formula & space group & system & method & remark & result & experiment \\
\hline
Ag3SnP7 & P2_1/m, monoclinic & - & r²SCAN & - & stiffness matrix element C11 134 GPa; stiffness matrix element C12 45.8 GPa; stiffness matrix element C13 40.4 GPa; stiffness matrix element C22 128 GPa; stiffness matrix element C23 32.5 GPa; stiffness matrix element C33 157 GPa & - \\
P-4m2 AlInAs2(100) [zincblende (110)] on F-43m CuI(110) & - & - & r2SCAN+rVV10 with dielectric-dependent hybrid r2SCAN band edges & not checked against measurements & VBM of AlInAs2 relative to CuI 0.30 eV; CBM of AlInAs2 relative to CuI -1.05 eV & - \\
ThCoGa & P-62m, hexagonal & - & r²SCAN & - & DOS(E_F) (with SOC) 0.65 per eV per atom & - \\
ordered Sn0.75Ge0.25O2 & Immm, orthorhombic & Ge(3d5/2) photoemission peak & HSE & - & electron binding energy with the valence band edge E_v taken as zero 28.58 eV & - \\
ZnBeS2 & F-43m, cubic & - & HSE & - & calculated E_g 3.72 eV & - \\
C14H14Cl2CuN2O2 & P-1, triclinic & - & r2SCAN+rVV10 & - & net magnetization 0.03 μB/atom & - \\
ScNi & Pm-3m & - & r²SCAN & - & superconducting T_c for a Coulomb pseudopotential of 0.10 0.00 K; superconducting T_c for a Coulomb pseudopotential of 0.16 0.00 K & - \\
Rb3I2Cl & P-3m1, trigonal & - & r2SCAN+rVV10 & - & effective mass of electrons 0.38 m_e & - \\
GdFe2B2 & I4/mmm, tetragonal & - & r²SCAN & - & average interband contribution to Im(ε) in the 800–2500 nm range 29 & - \\
type-I clathrate Ba4Cu3Ge20 & - & - & LDA & - & a-axis length 10.507 Å & a = 10.676 Å (diffraction) \\
YO(NO3) & Pcca & electrons & HSE06 with spin–orbit coupling & The electrons are so heavy that they may hop rather than move in bands, which the calculation assumes & Seebeck coefficient α for a doping density of 1e+18/cm³ at 600 K -826 μV/K; Seebeck coefficient α for a doping density of 1e+19/cm³ at 600 K -628 μV/K; Seebeck coefficient α for a doping density of 1e+20/cm³ at 600 K -429 μV/K; Seebeck coefficient α for a doping density of 1e+21/cm³ at 600 K -228 μV/K & - \\
RbCeMnSe3 & Cmcm, orthorhombic & - & r2SCAN+rVV10 shifted to the HSE06 gap & - & refractive index at 589 nm for light polarized along a 2.24; RI at 589 nm (along b) 2.07; refractive index n_c at 589 nm 2.24 & - \\
Sr2FeO4 & I4/mmm & - & r2SCAN+U & - & bare Drude plasma energy 2.44 eV; unscreened plasma energy (minimum over polarisation directions) 0.73 eV; energy of the lowest-lying plasmon 1.44 eV; transparency window width above the plasmon energy 0.93 eV; solar energy absorption of an opaque layer 72 %; visible light transmission (VLT) through a 10 nm film 74 % & - \\
YNi5Ga7 & Imm2 & - & r²SCAN & - & nearest-neighbour Ni–Ga distance 2.41 Å; nearest-neighbour Ga–Ga distance 2.56 Å; nearest-neighbour Y–Ga distance 2.83 Å & - \\
Ti5Ru & P63/mmc & - & r²SCAN & - & Ti 3d partial density of states at the Fermi level per eV per Ti atom 1.02; Ru 4d partial density of states at the Fermi level per eV per Ru atom 0.18 & - \\
Na3WN3 & Cc, monoclinic & - & r²SCAN & - & bulk modulus K 58 GPa & - \\
W2PtPd3 & Pmm2 & - & GGA-PBEsol & - & volume per atom 14.7 Å3/atom & - \\
SrCaF5 & P4/mmm, tetragonal & - & r²SCAN & - & ρ × λ (worst axis) 300 ×10⁻¹⁶ Ω m²; spin polarization of the current -100 % & - \\
Fm-3m KCl(110) on Cmc21 Mg2PN3(100) & - & - & r2SCAN+rVV10 with HSE06 band edges & - & VBM of KCl relative to Mg2PN3 -3.41 eV; CBM of KCl relative to Mg2PN3 -1.97 eV & - \\
a-Si–B–O (30.8 at.% Si, 3 at.% B and 66.2 at.% O) & - & - & r2SCAN+rVV10 & a learned potential made the glass; the cells have voids & harmonic vibrational heat capacity per unit mass at 500 K 0.984 J g⁻¹ K⁻¹; harmonic vibrational heat capacity per unit mass at 600 K 1.05 J g⁻¹ K⁻¹ & - \\
Mg3SeS2 & Immm, orthorhombic & - & r²SCAN & - & highest longitudinal-optic (LO) polar mode frequency 384 cm⁻¹ & - \\
Mg2V4O9 & C2/c, monoclinic & (10-1)-oriented surface, outermost layer a half-occupied layer of O, subsurface a half-occupied layer of O and O & r²SCAN & - & azimuthally averaged tensile surface stress 0.2 N/m & - \\
CaIr2Si2 & I4/mmm, tetragonal & (001)-oriented surface, outermost layer a half-occupied layer of Ca, subsurface Si & r²SCAN & - & out-of-plane displacement of outer calcium atoms (positive away from the slab centre) -0.22 Å & - \\
BaMgGe & P6_3/mmc, hexagonal & - & r2SCAN shifted to the HSE06 gap & - & refractive index in the long-wavelength limit 4.28; ion-clamped dielectric constant 18.3; index of refraction at 589 nm 3.22; double refraction at long wavelengths 0.050; birefringence at a wavelength of 589 nm 0.309; energy at which direct absorption first reaches 1 per micrometre 0.45 eV & - \\